DFT results

| compound | symmetry | functional | remark | result | observed |
|---|---|---|---|---|---|
| CdS₁₋ₓSeₓ (x = 0.25)/InAs₁₋ₓPₓ (x = 0.9375) heterostructure on a (110) InP substrate | - | HSE06 with spin–orbit coupling | - | hole barrier from the first layer into the second -0.749 eV; calculated first layer's gap 1.855 eV; calculated second layer's gap 1.313 eV | - |
| Nb₂Rh | #140 | PET-MAD-S 1.6 (machine-learned potential) | without LO-TO splitting | top optical phonon 277 cm-1 | - |
| HfTaRh₆ | #123 | GGA-PBEsol | - | bulk modulus 269 GPa | - |
| ML SnSe/Al (110) | - | r2SCAN+rVV10 | the sheet didn't stay whole | unrelaxed work of separation 1.106 J/m²; spacing 2.473 Å; work function of the contact 4.079 eV; change of vacuum level on adding the sheet -0.165 eV | - |
| ZrPdAl5 | P4/mmm | r²SCAN | - | field gradient Vzz (Zr) -2.75 ×10²¹ V/m²; field gradient's asymmetry (Zr) 0.00; quadrupole coupling size (Zr) 11.7 MHz; highest NQR line (Zr) 3.51 MHz; field gradient Vzz (Pd) 2.47 ×10²¹ V/m²; field gradient's asymmetry (Pd) 0.00 | - |
| AgCuMnCl6 | C2/c | r2SCAN+U | - | spin polarisation of current 100 % | - |
| a-In₂O₃-GeO₂-ZnO (molar ratio 51.5:28.8:19.7) | - | r2SCAN+rVV10 | a learned potential made the glass | harmonic heat capacity (100 K) 0.179 J/(g K); harmonic heat capacity (150 K) 0.257 J/(g K); harmonic heat capacity (200 K) 0.316 J/(g K); harmonic heat capacity (250 K) 0.360 J/(g K); harmonic heat capacity (300 K) 0.392 J/(g K); harmonic heat capacity (400 K) 0.433 J/(g K) | - |
| CuCr₂O₄H | #187 | r2SCAN+U | - | nearest neighbours (O–H) 1.20 Å; nearest neighbours (Cu–O) 1.84 Å; nearest neighbours (Cr–O) 1.99 Å | - |
| Rb₂HfW₃O₁₂ | #166 | r²SCAN | - | electrons per atom (filled shells, O 2p) 4.9; band centre from the valence band top (filled shells, O 2p) -2.21 eV | - |
| C₁₆H₁₄O₂S | #2 | r2SCAN+rVV10 | - | electrons per atom (filled shells, S 3p) 2.8; band centre from the valence band top (filled shells, S 3p) -5.07 eV | - |
| Rb2GaBS4 | Fddd | r2SCAN+rVV10 | - | energy of formation -1.08 eV/atom | - |
| Eu₃B₂S₆ | #15 | r²SCAN | - | electron mass (at 17° from [101]) 0.37 m_e; electron mass (at 7° from [10−1]) 0.82 m_e; electron mass (along b) 0.87 m_e | - |
| ZnO (112̄0)/GdTaO₄ (001) stack | - | r2SCAN+rVV10 | - | work of separation 2.02 J/m²; shortest distance across 1.93 Å; interface dipole -0.891 eV | - |
| hedenbergite (CaFeSi₂O₆) | - | r2SCAN+U | - | lattice constant a 9.850 Å; lattice constant b 9.031 Å; lattice constant c 5.256 Å; cell angle β 104.67 degrees | a = 9.851, b = 9.021, c = 5.252 Å (powder XRD, on the paper's own axes) |
| Y₃Mg₃RhZn₂ | #189 | r²SCAN | - | unscreened plasma energy of free electrons 3.54 eV; least unscreened plasma energy over polarisations 3.05 eV; lowest plasmon 11.66 eV; plasmonic quality −ε1/ε2 at 633 nm 0.56; sunlight absorbed by an opaque piece 37 %; daylight through a 10 nm film 35 % | - |
| a-Ta₂O₅-SiO₂-ZrO₂ (molar ratio 37:34.2:28.8) | - | r2SCAN+rVV10 | a learned potential made the glass; this method failed its lab check; its conductivities tend to be low | Allen-Feldman thermal conductivity (100 K) 0.352 W/(m K); Allen-Feldman thermal conductivity (150 K) 0.472 W/(m K); Allen-Feldman thermal conductivity (200 K) 0.559 W/(m K); Allen-Feldman thermal conductivity (250 K) 0.623 W/(m K); Allen-Feldman thermal conductivity (400 K) 0.738 W/(m K); Allen-Feldman thermal conductivity (500 K) 0.778 W/(m K) | - |